AlNiFeHf in No. 216 by DFT-r2SCAN -> modulus of rigidity (G) 86.0 GPa, elastic modulus 218 GPa, Poisson's ratio 0.27, theoretical density 9.58 g/cm^3, K 157 GPa, A^U 0.09
AuK₃Ge₄ in No. 59 by DFT-r2SCAN -> modulus of rigidity (G) 10.3 GPa, elastic modulus 26.7 GPa, Poisson's ratio 0.30, theoretical density 4.13 g/cm^3, K 20.1 GPa, A^U 2.8
YMgTiS4 in Imma by DFT-r2SCAN -> modulus of rigidity (G) 27.5 GPa, elastic modulus 73.2 GPa, Poisson's ratio 0.33, theoretical density 3.08 g/cm^3, K 71.5 GPa, A^U 0.45
spinel cadmium thioaluminate by DFT-r2SCAN -> modulus of rigidity (G) 36.3 GPa, elastic modulus 95.7 GPa, Poisson's ratio 0.32, theoretical density 3.58 g/cm^3, K 88.4 GPa, A^U 1.8 [experiment: density 3.65 g/cm³ (spinel, phase made at high pressure); CdAl2S4 (I-4): bulk modulus 41.2 GPa (powder, 300 K, synchrotron X-ray diffraction in a diamond anvil cell)]
Y3Zn8Ga3 in Immm by DFT-r2SCAN -> modulus of rigidity (G) 55.8 GPa, elastic modulus 137 GPa, Poisson's ratio 0.23, theoretical density 6.67 g/cm^3, K 83.7 GPa, A^U 0.19
vanadium nitride in No. 194, ISPIN = 1 by DFT-r2SCAN -> modulus of rigidity (G) 213 GPa, elastic modulus 530 GPa [experiment: VN (NaCl type, Fm-3m): shear modulus 142 GPa, Young's modulus 357 GPa]
C14H15NO2S in P-1 by r2SCAN+rVV10 -> modulus of rigidity (G) 5.2 GPa, elastic modulus 13.7 GPa, Poisson's ratio 0.31, theoretical density 1.41 g/cm^3, K 11.6 GPa, A^U 2.0
Cu₃GeTa₂NbO₁₁ in No. 15 by DFT-r2SCAN -> modulus of rigidity (G) 58 GPa, elastic modulus 159 GPa
Zn₂CuSc in No. 63 by DFT-r2SCAN -> modulus of rigidity (G) 38.1 GPa, elastic modulus 102 GPa, Poisson's ratio 0.33, theoretical density 6.39 g/cm^3, K 101 GPa, A^U 0.83
Fe6IrPt in P4/mmm by DFT-r2SCAN -> modulus of rigidity (G) 79.3 GPa, elastic modulus 211 GPa, Poisson's ratio 0.33, theoretical density 11.6 g/cm^3, K 208 GPa, A^U 1.9
Fe₃LaCa₂O₈ in No. 26 by r2SCAN+U -> modulus of rigidity (G) 67.3 GPa, elastic modulus 175 GPa, Poisson's ratio 0.30, theoretical density 4.94 g/cm^3, K 149 GPa, A^U 0.06
Se₂S in No. 5 by r2SCAN+rVV10 -> modulus of rigidity (G) 10.1 GPa, elastic modulus 25.8 GPa, Poisson's ratio 0.27, theoretical density 4.04 g/cm^3, K 13.3 GPa, A^U 9.1
Sc₂YAs₃ in No. 164 by DFT-r2SCAN -> modulus of rigidity (G) 58.8 GPa, elastic modulus 144 GPa, Poisson's ratio 0.23, theoretical density 5.10 g/cm^3, K 87.7 GPa, A^U 0.36
double perovskite MoErSr₂O₆ by r2SCAN+U -> modulus of rigidity (G) 72.1 GPa, elastic modulus 186 GPa, Poisson's ratio 0.29, theoretical density 6.46 g/cm^3, K 149 GPa, A^U 0.21
CuFeMg₄La₂ in No. 38 by DFT-r2SCAN -> modulus of rigidity (G) 24.4 GPa, elastic modulus 62.2 GPa, Poisson's ratio 0.27, theoretical density 4.36 g/cm^3, K 45.9 GPa, A^U 1.5
V₂Zn₄O₉ in No. 165 by DFT-r2SCAN -> modulus of rigidity (G) 52.2 GPa, elastic modulus 142 GPa, Poisson's ratio 0.36, theoretical density 5.58 g/cm^3, K 173 GPa, A^U 1.9
Ir₆RuFe₂ in No. 2 by DFT-r2SCAN -> modulus of rigidity (G) 155 GPa, elastic modulus 398 GPa, Poisson's ratio 0.28, theoretical density 18.4 g/cm^3, K 305 GPa, A^U 0.08
magnesium sulfide in No. 136 by DFT-r2SCAN -> modulus of rigidity (G) 12.4 GPa, elastic modulus 34.5 GPa, Poisson's ratio 0.39, theoretical density 1.98 g/cm^3, K 53.0 GPa, A^U 4.8 [experiment: MgS (Fm-3m): bulk modulus 78.9 GPa; MgS (cubic, Fm-3m): density 2.68 g/cm³ (theoretical density)]
Y2ScZn3 in P-3m1 by DFT-r2SCAN -> modulus of rigidity (G) 40.9 GPa, elastic modulus 103 GPa, Poisson's ratio 0.26, theoretical density 5.45 g/cm^3, K 70.2 GPa, A^U 0.59
Ba₄AsO in No. 8 by r2SCAN+rVV10 -> modulus of rigidity (G) 6.9 GPa, elastic modulus 17.6 GPa, Poisson's ratio 0.28, theoretical density 3.97 g/cm^3, K 12.5 GPa, A^U 0.81
CdAg₂SiTe₂Se₂ in No. 5 by r2SCAN+rVV10 -> modulus of rigidity (G) 14 GPa, elastic modulus 37 GPa
HgMgS₂ in No. 115 by DFT-r2SCAN -> modulus of rigidity (G) 17.3 GPa, elastic modulus 47.3 GPa, Poisson's ratio 0.37, theoretical density 4.95 g/cm^3, K 58.7 GPa, A^U 1.3
Cu2ZnSiTe2Se2 in C2 by DFT-r2SCAN -> modulus of rigidity (G) 29.4 GPa, elastic modulus 76.4 GPa, Poisson's ratio 0.30, theoretical density 5.54 g/cm^3, K 63.2 GPa, A^U 0.76
RuS₂O₈ in No. 12 by r2SCAN+rVV10 -> modulus of rigidity (G) 13.7 GPa, elastic modulus 34.8 GPa, Poisson's ratio 0.27, theoretical density 3.48 g/cm^3, K 17.5 GPa, A^U 8.1
Al₄CoNd in No. 51 by DFT-r2SCAN -> modulus of rigidity (G) 72.0 GPa, elastic modulus 174 GPa, Poisson's ratio 0.20, theoretical density 4.91 g/cm^3, K 97.2 GPa, A^U 0.25
Sc₆SiTe₃Se₂ in No. 12 by DFT-r2SCAN -> modulus of rigidity (G) 46.4 GPa, elastic modulus 115 GPa, Poisson's ratio 0.24, theoretical density 5.05 g/cm^3, K 73.4 GPa, A^U 0.50
RuSrLi₂Si in No. 129 by DFT-r2SCAN -> modulus of rigidity (G) 20 GPa, elastic modulus 49 GPa
calcium gallate in No. 33 by DFT-r2SCAN -> modulus of rigidity (G) 41.3 GPa, elastic modulus 107 GPa, Poisson's ratio 0.30, theoretical density 4.44 g/cm^3, K 85.0 GPa, A^U 0.40
BeZnS₂ in No. 31 by DFT-r2SCAN -> modulus of rigidity (G) 49.2 GPa, elastic modulus 124 GPa, Poisson's ratio 0.26, theoretical density 3.41 g/cm^3, K 86.3 GPa, A^U 0.58
CH₃NH₃Na₂InSi(BF₄)₂F₆ in No. 160 by r2SCAN+rVV10 -> modulus of rigidity (G) 11 GPa, elastic modulus 30 GPa
CoFe₄Si in No. 123 by DFT-r2SCAN -> modulus of rigidity (G) 102 GPa, elastic modulus 261 GPa
C₆H₆BrN₅ in No. 4 by r2SCAN+rVV10 -> modulus of rigidity (G) 5.9 GPa, elastic modulus 15.8 GPa, Poisson's ratio 0.34, theoretical density 1.90 g/cm^3, K 15.4 GPa, A^U 5.6